r2SCAN+rVV10 run on Y4FeCl4 in C2/c finished: largest sphere-integrated spin magnetic moment = 2.18 Bohr magnetons
r²SCAN run on Ca2NiAl3 in R-3m, #166 finished: 400–700 nm absorption cross section per volume of a sphere in water in the small-particle limit = 23 μm²/μm³, 700–1350 nm absorption cross section per volume of a sphere in water in the small-particle limit = 5.5 μm²/μm³
AM05 run on Sn3SeTe2 in P-3m1, #164, -0.5% uniaxial strain along [0001] finished: mean atomic volume = 30.1 Å³/atom
r²SCAN run on Ca2Au3Ga4 in Cmce, #64 finished: Fermi-level DOS including spin-orbit effects = 0.40 per eV per atom
GGA-PBEsol run on Ag2ZnIn in R3m finished: density of states within about 0.2 eV of the Fermi energy = 0.325 states/eV per atom, mean Fermi speed = 11.00 10⁵ m/s, G_VRH = 13.40 GPa, E_VRH = 37.84 GPa, elastic modulus C11 = 119.6 GPa, elastic modulus C12 = 75.96 GPa
r²SCAN run on VCoSb in F-43m, #216 finished: Im ε_inter at ħω = 0.5 eV = 28, Im ε_inter at ħω = 0.75 eV = 12, Im ε_inter at ħω = 1 eV = 9.3, Im ε_inter at ħω = 1.25 eV = 12, Im ε_inter at ħω = 1.5 eV = 14, Im ε_inter at ħω = 2 eV = 19
r2SCAN with HSE06 band edges run on NaAgZnF4 in Imma, #74, sodium antisite on the silver site, in the growth that favours it most (remark: Its formation energy is below zero at every Fermi level, so either the crystal takes up this defect in bulk, or a competing phase that would limit it isn't listed) finished: formation energy at the VBM for charge state 0 = -0.14 eV
r²SCAN run on MgNiIn in Fddd, #70 finished: elastic constant C44 = 18.7 GPa, elastic constant C55 = 26.2 GPa, elastic constant C66 = 56.5 GPa
EAM (force field) run on Co4Pd3 in I4/mmm, #139 finished: lowest Γ-point phonon frequency excluding acoustic modes (imaginary reported as negative) = 73.39 cm^-1
HSE run on MgTeSe (Se content 51.1%) in F-43m, #216, disordered solid solution finished: calculated energy band gap = 3.09 eV
r²SCAN run on Sc2Ni6Si in C2/m, #12 finished: bare conduction-electron plasma energy Ep = 3.26 eV, minimum Drude plasma frequency over polarization directions = 2.58 eV, position of the lowest plasmon resonance = 13.70 eV, negative of the ratio of the real to the imaginary part of the permittivity at 633 nm = 0.26, total solar absorptance of an opaque surface = 37 %, daylight transmittance of a 10 nm film = 23 %
r²SCAN run on Bi2O3(SeO4) in P1 finished: calculated smallest direct band-gap energy Eg,dir = 0.98 eV, calculated band-gap energy (incl. SOC) = 0.87 eV
r2SCAN+rVV10 run on C19H15NO4 in P-1, #2 finished: distance to the convex hull = 194 meV atom⁻¹, atomization energy per atom = 5.28 eV/atom, mass density = 1.53 g/cm3
r²SCAN run on K3AgMg2F9 in C2/m, #12 finished: m*_DOS (electrons) = 10 m0, NC (300 K) = 8.1e+20 cm^-3, CB1–CB2 separation within the CBM spin channel = 4.59 eV, effective mass of holes = 7.5 m0, hole DOS effective mass = 10 m0, hole effective density of states (Nv) at room temperature = 8.1e+20 cm^-3
r²SCAN run on Pt7CdSb2 in I4/mmm, #139 finished: shear modulus = 54 GPa, Young's modulus E = 148 GPa
HSE12s run on InGaSSe2 in Cc, #9 (remark: doubtful) finished: direction-averaged hole mass mh (harmonic mean) = 1.214 m0
r2SCAN+rVV10 run on Sr8AuBi5 in I-4 finished: elastic constant C16 = 0.4 GPa
r2SCAN with HSE06 band edges run on TiSn2O4 in P4_2/mbc, #135, interstitial titanium finished: spectral width of the emission at room temperature (h⁺ capture, initial q = +3) = 0.50 eV
r²SCAN run on ordered BeTe0.75Se0.25 in P-4m2, #115, self-trapped electron polaron (remark: no self-trapped carrier was found) finished: self-trapping energy = 0.00 eV
r²SCAN run on 3C-SiC in F-43m, O on C's site next to P on Si's site finished: minimum computed energy of the pair at 3.61 Å relative to the pair at its shortest separation (total charge +3) = -0.84 eV
r²SCAN run on NaHg2O2I in P6222, at 300 K finished: κL along a in a single 100 nm grain = 2.5 W/mK, lattice thermal conductivity along the b axis within a single 100 nm grain = 2.5 W/mK, lattice contribution to the thermal conductivity along c within one grain of size 100 nm = 0.97 W/mK
PET-MAD (a learned potential that was trained on r2SCAN), at its own relaxed structure and not DFT's run on B2 ScRh in Pm-3m, #221 finished: formation enthalpy = -1.09 eV/atom; vs measured: formation enthalpy = -189 kJ/mol
r2SCAN+rVV10 run on KGe3AsP2 in Pmc2_1, #26, (010) facet finished: surface ionization potential = 2.17 eV
HSE06 with spin–orbit coupling run on CaBi2O4 in C2/m, #12, hole-type charge carriers finished: Seebeck coefficient S at T = 900 K and doping concentration 1e+18 cm⁻³ = 824 μV K⁻¹, Seebeck coefficient S at T = 900 K and doping concentration 1e+19 cm⁻³ = 625 μV K⁻¹, Seebeck coefficient S at T = 900 K and doping concentration 1e+20 cm⁻³ = 427 μV K⁻¹, Seebeck coefficient S at T = 900 K and doping concentration 1e+21 cm⁻³ = 232 μV K⁻¹
r2SCAN+rVV10 run on ordered GeSe0.5Te0.5 in Pmc2_1, #26, two-dimensional crystal, 4 layers (remark: doubtful: the cells may differ in a second way, such as a distortion that only some of them made, so their differences needn't come from the stated change) finished: cleavage energy = 0.64 J/m²
r²SCAN run on Ba4SiTe2 in I-42d, #122, (112) facet (remark: may be polar) finished: surface energy σ = 0.52 J/m²
r2SCAN+rVV10 run on InHS in C2/m, #12 finished: NN H–H separation = 0.75 Å, nearest-neighbour In–S distance = 2.52 Å
r²SCAN run on Zr4InGe7 in I-4m2, #119 finished: average interband ε₂ between 800 and 2500 nm = 36
r2SCAN+rVV10 run on Sr3MnAs3 in Pnma, #62, at 300 K finished: 50% quantile of the κL-weighted phonon frequency distribution = 43 cm^-1, 90% quantile of the κL-weighted phonon frequency distribution = 96 cm^-1
r²SCAN run on Hf2ZrRh3 in P-3m1 finished: intensity reflection coefficient at 450 nm = 37 %, intensity reflection coefficient at 550 nm = 48 %, intensity reflection coefficient at 633 nm = 57 %, intensity reflection coefficient at 650 nm = 58 %
DFT-LDA run on In3P2As in P6_3mc, #186 finished: formation enthalpy = -0.20 eV/atom
HSE run on ordered In0.5Al0.5N in P3m1, #156 finished: calculated energy band gap = 2.17 eV; vs measured: In0.5Al0.5N (alloy, wurtzite, P63mc): optical gap = 2.56 eV (film, sputtered on sapphire, degenerate n-type 10^20-10^21 cm-3, Burstein-Moss shifted)